Simulation summary

Compound  Symmetry  System  measured  Method  Remark  Result
AlIrRuZr  F-43m  -  -  r2SCAN shifted to the HSE06 gap  -  refractive index in the long-wavelength limit 5.55; optical dielectric constant 30.8; refractive index n (λ = 589 nm) 5.06; optical absorption edge at 1 μm⁻¹ (direct transitions only) 0.74 eV; calculated absorption threshold measured from the band-gap energy 0.05 eV; optical absorption edge at 10 μm⁻¹ (direct transitions only) 0.90 eV
InBiAg<sub>2</sub>S<sub>4</sub>  Pmn2<sub>1</sub>  -  -  r2SCAN+rVV10  -  K/G 4.06; v<sub>l</sub> 3.14 km s⁻¹; transverse elastic wave velocity v<sub>t</sub> 1.35 km s⁻¹; average sound velocity 1.53 km s⁻¹; Debye temperature 156 K; lower limit of lattice thermal conductivity 0.38 W/m·K
W<sub>2</sub>CrCN<sub>2</sub>  I4/mmm  -  -  r2SCAN  -  volume per atom 10 A^3/atom
Mn<sub>4</sub>Y<sub>8</sub>Ba<sub>5</sub>O<sub>21</sub>  I4/m  temperature: 600 K  -  r2SCAN+U  -  κ<sub>L</sub> along a in a single 100 nm grain 1.4 W/m·K; phonon thermal conductivity in the b direction inside one 100 nm grain 1.4 W/m·K; c-axis κ<sub>ph</sub> within one 100 nm crystallite 1.9 W/m·K
Pd<sub>7</sub>Y<sub>3</sub>Si<sub>4</sub>  C2/m  -  -  r2SCAN  -  formation energy from the elements -1.0 eV/atom
La6Mg5Ga  Cmmm  -  -  r2SCAN  -  volume per atom 31 A^3/atom
Mg4PdBi  C2/c  -  -  r2SCAN  -  volume-normalized absorption cross section of a small nanosphere in water (400–700 nm) 14 μm²/μm³; volume-normalized absorption cross section of a small nanosphere in water (700–1350 nm) 4.0 μm²/μm³
Ga<sub>3</sub>InO<sub>6</sub>  R-3  using the InAl<sub>3</sub>O<sub>6</sub> cell parameters  In0.5Ga1.5O3 (alloy, monoclinic beta-Ga2O3 type (dominant), C2/m): band gap 4.55 eV (film)  PBEsol  -  calculated min. direct gap 2.981 eV
HgFr<sub>2</sub>I<sub>2</sub>Cl<sub>2</sub>  P2<sub>1</sub>/m  -  -  r2SCAN+rVV10  -  number of electrons in occupied 5d states per Hg atom 10; occupied Hg 5d band center relative to the valence band maximum -5.50 eV; number of electrons in occupied 5p states per I atom 5.5; occupied I 5p band center relative to the valence band maximum -0.72 eV; number of electrons in occupied 3p states per Cl atom 5.7; occupied Cl 3p band center relative to the valence band maximum -1.17 eV
InSc<sub>2</sub>O  Cmcm  -  -  r2SCAN  -  volume per atom 17 A^3/atom
U<sub>3</sub>Si<sub>2</sub>C<sub>2</sub>  I4/mmm  -  -  r2SCAN  -  Im ε<sub>inter</sub> at ħω = 3 eV 14; Im ε<sub>inter</sub> at ħω = 5 eV 10
Ba3CrN3  P63/m  -  -  r2SCAN  -  single-crystal elastic constant C11 50.4 GPa; single-crystal elastic constant C12 7.9 GPa; single-crystal elastic constant C13 35.6 GPa; single-crystal elastic constant C33 101 GPa; single-crystal elastic constant C44 23.5 GPa
MnMgAsO<sub>6</sub>  P-31c  -  -  r2SCAN+U  -  Mn 3d partial density of states at the Fermi level per eV per Mn atom 0.21; As 4s partial density of states at the Fermi level per eV per As atom 0.001; As 4p partial density of states at the Fermi level per eV per As atom 0.005; O 2p partial density of states at the Fermi level per eV per O atom 0.50
Al<sub>4</sub>Rh<sub>5</sub>Zr  P4/mmm  -  -  SevenNet-0 (machine-learned potential)  -  volume per atom 14 A^3/atom
Ni3AgSb2Bi  Cm  -  -  PBEsol+DMFT  -  largest long-lived d-shell local moment in the paramagnetic state 0.050 Bohr magnetons; largest equal-time local magnetic moment of any d shell 0.954 Bohr magnetons; m*/m<sub>band</sub> 1.196
HoNiSb  F-43m  -  -  r2SCAN  -  K/G 1.57; v<sub>l</sub> 4.52 km s⁻¹; transverse elastic wave velocity v<sub>t</sub> 2.65 km s⁻¹; average sound velocity 2.94 km s⁻¹; Debye temperature 319 K; lower limit of lattice thermal conductivity 0.72 W/m·K
C<sub>22</sub>H<sub>18</sub>CoN<sub>2</sub>O<sub>10</sub>  P-1  -  -  r2SCAN+rVV10  -  mean atoms-in-molecules (AIM) charge on N -1.33 e; mean atoms-in-molecules (AIM) charge on H 0.28 e; mean atoms-in-molecules (AIM) charge on Co 1.45 e; mean atoms-in-molecules (AIM) charge on C 0.40 e; mean atoms-in-molecules (AIM) charge on O -1.26 e
BaSi4O9  P321  interstitial O  -  DD-RSH-CAM  -  (2+/0) level relative to the valence band maximum 2.61 eV; (2+/0) level's depth below the conduction band minimum 6.10 eV; (0/-) level relative to the valence band maximum 5.10 eV; (0/-) level's depth below the conduction band minimum 3.60 eV; (-/2-) level relative to the valence band maximum 6.55 eV; (-/2-) level's depth below the conduction band minimum 2.15 eV
Ti<sub>3</sub>HfSb<sub>2</sub>As<sub>2</sub>  P3m1  121Sb Mössbauer spectrum  -  r2SCAN  -  average isomer shift relative to InSb 1.23 mm/s
GaInCdSe<sub>2</sub>Te<sub>2</sub>  C2  -  -  PET-MAD-S 1.6 (machine-learned potential)  -  softest optical mode frequency at q = 0 (negative if unstable) 51.14 1/cm
film of TaAs(001) (I4<sub>1</sub>md) on ScAs(100) (Fm-3m)  -  -  -  r2SCAN+rVV10  -  shortest distance across the interface 2.51 Å
AgKCO<sub>3</sub>  Pcca  -  -  r2SCAN  without LO-TO splitting  highest Γ-point phonon frequency 1554 1/cm
CaAl2As2  R-3m  -  -  r2SCAN  -  energy offset between the first and second valence bands 1.41 eV
Y2Ag4Al3  Fmmm  -  -  r2SCAN  -  ρ × λ (worst axis) 21.9 ×10⁻¹⁶ Ω m²
GeSe  F-43m  at 2 GPa  -  LDA  -  DOS near E<sub>F</sub> (about ±0.2 eV) 0.314 states/eV per atom; Fermi-surface average of v<sub>F</sub> 5.217 10⁵ m/s; enthalpy difference with respect to the B1 phase 463.2 meV/atom
orthorhombic ZnGeN2  Pna21  -  -  r2SCAN  -  strongest infrared line wavenumber 606 1/cm; highest infrared intensity among the vibrational modes 579 km/mol; total integrated IR intensity 3468 km/mol; highest polar LO phonon frequency 822 1/cm
hexagonal La2O3  P-3m1  Zr on La's site next to a vacancy of La  -  PBE0  a level of Zr_La(0) may be missing  binding energy (Zr<sub>La</sub><sup>0</sup> + V<sub>La</sub><sup>3-</sup> → (Zr<sub>La</sub>–V<sub>La</sub>)<sup>3-</sup>, > 0 is attractive) 0.41 eV
Y<sub>4</sub>SiAs<sub>2</sub>S  P2/m  -  -  r2SCAN  -  intensity reflection coefficient at 450 nm 34 %; intensity reflection coefficient at 550 nm 35 %; intensity reflection coefficient at 633 nm 35 %; intensity reflection coefficient at 650 nm 35 %
perovskite CrMn<sub>2</sub>SbO<sub>6</sub>  -  (001) slab, terminated by 2 O over CrSb, from the bulk band edges  -  r2SCAN+U  -  surface ionization energy 5.7 eV
Mg<sub>2</sub>GeS<sub>4</sub>  Pnma  -  -  r2SCAN shifted to the HSE06 gap  -  refractive index in the long-wavelength limit 2.23; optical dielectric constant 4.99; refractive index n (λ = 589 nm) 2.32; double refraction at long wavelengths 0.108; optical anisotropy Δn (589 nm) 0.124; Abbe value 21
Pt<sub>4</sub>ScLa<sub>2</sub>Si<sub>3</sub>  P-4m2  -  -  r2SCAN  -  real part of the dielectric function at 633 nm 2.0; imaginary permittivity ε″ at 633 nm 11
Al<sub>4</sub>CuCoTi<sub>2</sub>  R-3m  neutral Cu antisite on the Ti site, 32-atom cell, chemical potentials of the pure elements  -  MACE-MPA-0 (machine-learned potential)  -  E<sub>f</sub> -1.8 eV